Calculated properties

DFT (PBE) gives hafnium scandium nitride (HfScN2) (P4/mmm) a calculated energy gap of 0.0 eV.

Experiment gives PdPb2 (I4/mcm) a volume of 22.95 Å³/atom (diffraction). r2SCAN+rVV10 gives PdPb2 (I4/mcm) an average volume per atom of 23 Å3/atom.

DFT-LDA gives Gd3Mg5Tl4 (P2/m) a max. atomic moment of 7.04 μB, a net magnetization of 0.00 T, a magnitude of the spin polarization at the Fermi level of 0.0 % and an energy by which FM order is favored over the best competing order of -4 meV per magnetic atom.

When GeSe (Pnma) is measured, the volume is 22.57 Å³/atom (diffraction). PET-OMat-S (machine-learned potential) predicts that rhombohedral germanium(II) selenide has an average volume per atom of 24 Å3/atom.